Crystal & Symmetry & Case & Functional & Remark & Result & experiment \\
\hline
zinc blende indium phosphide & F$\bar{4}$3m & P 2p3/2 XPS peak & HSE06 & - & electron binding energy with the valence band edge E$_v$ taken as zero 127.71 eV & - \\
GaMg$_3$Ba$_2$ & R$\bar{3}$m & - & r2SCAN & - & L* 81; CIELAB red-green coordinate a* 0.00; CIE 1976 b* coordinate 7; C*$_{ab}$ 7 & - \\
HfZnBa$_2$S$_5$ & Cmc2$_1$ & - & r2SCAN+rVV10 and r2SCAN & - & electron Fröhlich coupling constant 2.18; polaronic binding energy of a conduction electron 63 meV; electron polaron effective mass 0.90 m0; Frohlich coupling strength for holes 2.69; E$_{bind}$ of the hole polaron 77 meV; polaron mass for holes 1.7 m0 & - \\
Pd$_3$AuY$_2$ & P4mm & +0.5% strain applied along the [100] axis & PET-OMat-S (machine-learned potential) & - & volume per atom 19.9 Å³/atom & - \\
Al$_x$Ga$_{1-x}$As (x = 0.0625)/In$_{0.375}$Al$_{0.625}$As$_{0.25}$P$_{0.75}$ interface (substrate: AlAs$_{0.625}$Sb$_{0.375}$(001)) & - & - & HSE06 + SOC & - & electron barrier from the first layer into the second layer 0.313 eV; hole barrier from the first layer into the second layer 0.615 eV; computed band gap E$_g$ of the first layer 0.840 eV; computed band gap E$_g$ of the second layer 1.77 eV & - \\
Ti$_3$C$_2$Cl$_2$/MoS$_2$ monolayer contact & - & - & r2SCAN+rVV10 with HSE06 band edges & this method failed a lab check: a barrier's change between two contacts, against spectra & electron barrier height 0.483 eV; hole barrier height 1.59 eV & - \\
AgSn2Te3 & Immm & (010) surface & r2SCAN & - & E$_{vac}$ − E$_F$ 4.56 eV & - \\
IrAlBiO$_6$ & P$\bar{3}$1c & - & r2SCAN & - & magnitude of m$_s$(Ir) with SOC 0.90 Bohr magnetons; magnitude of m$_s$(O) with SOC 0.13 Bohr magnetons & - \\
Ca3Sc2(SeO3)6 & R-3c & - & r2SCAN shifted to the HSE06 gap & - & direct absorption onset at α = 1 μm⁻¹ 5.48 eV; computed excess of the optical onset over the energy gap 0.10 eV; direct absorption onset at α = 10 μm⁻¹ 5.64 eV; direct optical absorption coefficient α at λ = 589 nm 0.00 per μm; ideal PCE at 0.5 μm absorber thickness (direct transitions only) 0.0 % & - \\
Cu$_3$GeO$_4$ & Cmcm & - & r2SCAN+rVV10 & - & shear modulus of elasticity 21 GPa; E-modulus 57 GPa & - \\
NiSiAsP$_2$ & Cm & - & r2SCAN & - & L* 73; CIELAB red-green coordinate a* -3; CIE 1976 b* coordinate 0.00; C*$_{ab}$ 3 & - \\
Al$_2$ZnCuIr$_2$Zr$_3$ & Amm2 & - & r2SCAN & - & shear modulus of elasticity 62.1 GPa; E-modulus 165 GPa; negative ratio of transverse to axial strain 0.33; calculated density 9.17 g/cm³; bulk modulus 158 GPa; elastic anisotropy (universal index) 2.5 & - \\
rhombohedral gallium fluoride & - & - & MS2 & - & formation energy -2.56 eV per atom & formation enthalpy -1160 kJ/mol (298 K, thermochemical tables) \\
Sc3OCl7 & P3m1 & - & r2SCAN+rVV10 & - & electron effective mass m* 2.60 m0 & - \\
SrBa$_2$B$_6$O$_{12}$ & R$\bar{3}$c & - & r2SCAN & - & static dielectric constant κ 6.9 & - \\
non-crystalline 54La$_2$O$_3$–46Al$_2$O$_3$ (mol%) & - & - & r2SCAN+rVV10 & a learned potential made the glass; this method failed its lab check; its conductivities tend to be low & 600 K thermal conductivity by the Allen-Feldman (AF) method 0.868 W/(m K) & - \\